CaO$_{3}$Sr$_{2}$ (#164), +1% biaxial (0001) strain at constant perpendicular cell length
functional: rSCAN
computed band gap: 3.79 eV

CsAgGa2Cl8 (P-3)
functional: r²SCAN+rVV10
average net Bader charge per Cs atom: 0.89 e
average net Bader charge per Ag atom: 0.65 e
average net Bader charge per Ga atom: 1.64 e
average net Bader charge per Cl atom: -0.60 e

Co$_{2}$Rh$_{3}$Ru$_{2}$Ti (#25)
functional: GGA-PBEsol
formation energy per atom: -0.10 eV/atom

Na2Ag2UTe4 (C2/m)
functional: r²SCAN+rVV10
computed band gap: 0.00 eV

CrO$_{6}$Sc$_{2}$V (#146), calculated at 300 K
functional: r²SCAN+U
cubic anharmonic force as a percentage of the harmonic force at classical thermal displacements: 15
Γ$_{4ph}$ as a percentage of Γ$_{total}$ for heat-carrying phonons: 3
percentage contribution of tunneling to thermal conductivity: 3

Ag$_{2}$MnO$_{4}$Zn (#10)
functional: r²SCAN+U
average net Bader charge per Ag atom: 0.54 e
average net Bader charge per Zn atom: 1.37 e
average net Bader charge per Mn atom: 2.00 e
average net Bader charge per O atom: -1.11 e

Mo$_{5}$Nb$_{6}$Ru (#71)
functional: Meep, on r²SCAN
photomask dense-line image contrast: 90.7 %
mask's best-focus shift between two pitches: 13.9 nm

Cr$_{2}$MoO$_{6}$ (#136)
functional: r²SCAN+U
square root of the per-axis mean-square displacement (MSD) of Cr at 298 K: 0.055 Å
square root of the per-axis mean-square displacement (MSD) of Mo at 298 K: 0.053 Å
square root of the per-axis mean-square displacement (MSD) of O at 298 K: 0.068 Å

AgIr7 (P4/mmm)
functional: HSE12
computed band gap: 0.00 eV

ordered SrZr$_{0.5}$Ti$_{0.5}$O$_{3}$ (#6)
functional: r²SCAN
static k value: 9.0

Co9H7 (P-31m)
functional: r²SCAN
density ρ: 7.73 g/cm^3
cohesive energy: 3.58 eV/atom
DOS(E$_{F}$): 0.43 per eV per atom

Ag$_{3}$Ba$_{2}$Sn$_{6}$ (#189)
functional: r²SCAN
computed electronic band gap E$_{g}$ with SOC included: 0.00 eV

CuGaTiZn (#47)
functional: r²SCAN
formation energy per atom: -0.28 eV/atom

Sc$_{2}$Se$_{4}$Zr (#12)
functional: r²SCAN
volume per atom: 23.4 A^3/atom

CdHg$_{3}$S$_{5}$Sn (#160)
functional: LDA
volume per atom: 25.9 A^3/atom

Nb$_{2}$SiTe$_{4}$ (#14), Va$_\text{Si}$, under the most favorable growth conditions for the defect
functional: r²SCAN+rVV10 with HSE06 band edges
remark: further charges may be stable
defect formation energy at the valence band maximum (q = -1): 1.28 eV
defect formation energy at the valence band maximum (q = -2): 1.65 eV

amorphous Si–C–N–H (46 at.% Si, 25 at.% C, 19 at.% N and 10 at.% H, 2.580 g/cm3)
functional: r²SCAN+rVV10
remark: a learned potential made the glass
Young's modulus: 200.022 GPa
average bond length: 1.894 Å
E$_{form}$: -0.234 eV/atom
pressure P: -7.797 GPa

NaMnCuAsTe (P3m1)
functional: r²SCAN
maximum local magnetic moment: 3.98 μ_B
magnetization: 0.42 T
magnitude of the spin polarisation of the Fermi-level density of states: 59 %
min(E$_{non}$-FM) − E$_{FM}$: 12 meV per magnetic atom

BaS$_{3}$Sr$_{2}$ (#164)
functional: r²SCAN+rVV10
K/μ: 1.60
longitudinal elastic wave velocity (v$_{l}$): 4.91 km/s
S-wave velocity V$_{S}$: 2.87 km/s
mean sound velocity v$_{m}$: 3.18 km/s
characteristic Debye temperature Θ: 308 K
minimum lattice thermal conductivity κ$_{min}$: 0.63 W/m·K

Au$_{5}$Sn$_{6}$ (#12)
functional: r²SCAN
width of the hyperbolic region: 0.00 eV
mean imaginary part of the interband dielectric function from 800 to 2500 nm: 75

Hf$_{2}$Ir$_{2}$Zn (#127)
functional: PET-OMat-S (machine-learned potential)
C$_{11}$: 41.83 GPa
C$_{12}$: 295.3 GPa
C$_{13}$: 119.8 GPa
C$_{33}$: 259.5 GPa
C$_{44}$: 57.19 GPa

BaN$_{2}$Si (#122), biaxial ε$_{∥}$ = +1.6%, (110) plane
functional: HSE
computed band gap: 3.27 eV
experiment: unstrained BaN2Si (Cmce): optical gap 4.1 eV (roughly, at an unstated temperature)

ordered Hf$_{0.75}$Zr$_{0.25}$O$_{2}$ (#2), Zr$_\text{i}$
functional: r²SCAN with HSE06 band edges
remark: further charges may be stable
donor level (+1/0) above E$_{v}$: 4.22 eV
donor level (+1/0) below E$_{c}$: 1.29 eV
transition level (0/-2) above E$_{v}$: 5.12 eV
transition level (0/-2) below E$_{c}$: 0.39 eV

MnP4O12 (P21/c)
functional: HSE
max abs(m) in Mn atomic spheres: 2.56 μ_B

Ca2PbSnTe4 (R-3m)
functional: r²SCAN+rVV10
density ρ: 5.79 g/cm^3
energy relative to the most stable decomposition products: 39 meV per atom
cohesive energy: 3.74 eV/atom

O$_{7}$Tb$_{2}$Zr$_{2}$ (#227)
functional: r²SCAN
volume per atom: 13.2 A^3/atom

Se$_{8}$V$_{3}$W (#8)
functional: r²SCAN+rVV10
hull distance: 21 meV per atom
cohesive energy: 4.51 eV/atom
density ρ: 6.53 g/cm^3
heat of formation with spin-orbit effects included: -0.770 eV/atom

TlBF$_{4}$ (thallous tetrafluoroborate) (#62)
functional: r²SCAN
F a-axis RMS displacement at 298 K: 0.242 Å
rms displacement of F along the b axis at 298 K: 0.235 Å
square root of the c-axis mean-square displacement (MSD) of F at 298 K: 0.239 Å

GaPSZn (#160)
functional: HSE
computed band gap: 2.78 eV

bixbyite scandium sesquioxide, P$_\text{O}$
functional: HSE
remark: further charges may be stable
transition level (+3/+1) above E$_{v}$: 2.55 eV
transition level (+3/+1) below E$_{c}$: 3.17 eV
transition level (+1/-1) above E$_{v}$: 3.63 eV
transition level (+1/-1) below E$_{c}$: 2.08 eV

F$_{2}$NbS$_{2}$ (#2)
functional: r²SCAN+rVV10 shifted to the HSE06 gap
principal refractive index at 589 nm (axis inclined 54° to c): 2.39
refractive index n at 30° from [100] (λ = 589 nm): 2.43
589 nm refractive index along an indicatrix axis inclined at 29° to b: 2.63

CdSbAs (I212121), temperature: 900, bands: hse06, carriers: holes, doping: 19
functional: strained cells' levels (r²SCAN, without spin-orbit coupling)
DP constant for holes: 1.2 eV